Values from experiment

Experiment gives Sr2CrN3 (P-1, 12 atoms per cell, 173 K, diffraction) a cell volume of 187.1 Å³. Experiment gives C14H16B2FeO4 (C2/m, Z = 2, 150 K, diffraction) a cell volume of 675.8 Å³. Experiments find that K2PuCl5 (Pnma, 32 atoms per cell, diffraction) has a cell volume of 881.4 Å³. Experiment gives Cd5P3ClO12 (P63/m, 42 atoms per cell, diffraction) a cell volume of 521.8 Å³. Experiment gives Ba3P2O8 (R-3m, hexagonal axes, 39 atoms per cell, diffraction) a cell volume of 567 Å³. Experiment gives CaH2CO4 (P31, 72 atoms per cell, diffraction) a cell volume of 729.8 Å³. Experiment gives Y2CdS4 (Fd-3m, 56 atoms per cell, experimental value from ICSD) a cell volume of 1411 Å³. Experiment gives SbBrO2F6 (P2/c, Z = 2, 100 K, diffraction) a cell volume of 306.7 Å³. Experiments find that BaAg2 (Imma, Z = 4, 293 K, diffraction) has a cell volume of 335.9 Å³. Experiment gives Fe3O4 (inverse spinel, Fd-3m, 56 atoms per cell, X-ray diffraction) a cell volume of 592 Å³. Experiments find that YVO4 (zircon type, I41/amd, Z = 4, X-ray diffraction) has a cell volume of 318.9 Å³. Experiments find that DyMg2Cu9 (hexagonal, ordered CeNi3-derived, P63/mmc, 24 atoms per cell, 300 K, powder x-ray diffraction) has a cell volume of 350.7 Å³. Experiments find that Rb2GaAs2 (P21/c, 40 atoms per cell, diffraction) has a cell volume of 1368 Å³. Experiment gives LiH4C5S2NO7F6 (P212121, Z = 4, 110 K, diffraction) a cell volume of 1241 Å³. Experiment gives CoS2 (cattierite (pyrite type), Pa-3, 12 atoms per cell) a cell volume of 169.9 Å³. Experiment gives H3C3BrO2 (Cmc21, Z = 4, 100 K, diffraction) a cell volume of 432.5 Å³. Experiment gives Ba6Y2Ti4O17 (12H, P63/mmc, 58 atoms per cell) a cell volume of 899.3 Å³. Experiments find that UGe3 (Pm-3m, Z = 1, diffraction) has a cell volume of 74.42 Å³. Experiments find that DyFeC2 (Amm2, 8 atoms per cell, polycrystal, powder diffraction) has a cell volume of 98.15 Å³. Experiments find that YFe4P12 (Im-3, 34 atoms per cell, powder XRD) has a cell volume of 472.5 Å³. Experiments find that Y2Co14B (P42/mnm, 68 atoms per cell) has a cell volume of 866.1 Å³. Experiments find that HgF2 (Fm-3m, Z = 4) has a cell volume of 169.8 Å³. Experiments find that LiB3O5 (Pna21, 36 atoms per cell, 248 K, diffraction) has a cell volume of 322.9 Å³. Experiment gives Sr4Fe4O11 (Cmmm, 38 atoms per cell, diffraction) a cell volume of 462.6 Å³. Experiment gives Pb3O4 (minium, P42/mbc, 28 atoms per cell) a cell volume of 508 Å³. Experiment gives SrCoO3 (cubic perovskite, Pm-3m, Z = 1) a cell volume of 57.29 Å³. Experiment gives Li2GaRh (F-43m, 16 atoms per cell, diffraction) a cell volume of 219.5 Å³. Experiments find that Ba2As (I4/mmm, Z = 4, diffraction) has a cell volume of 456.9 Å³. Experiment gives TlAlF4 (H0_8, P4/mmm, 6 atoms per cell) a cell volume of 83.61 Å³. Experiments find that AlAuTi (InNi2 type, P63/mmc, Z = 2, annealed at 500 C, quenched, X-ray powder diffraction) has a cell volume of 98.06 Å³. Experiment gives NaFeCl4 (P212121, 24 atoms per cell, diffraction) a cell volume of 634.7 Å³. Experiment gives ZnGeAs2 (I-42d, Z = 4, diffraction) a cell volume of 358.5 Å³.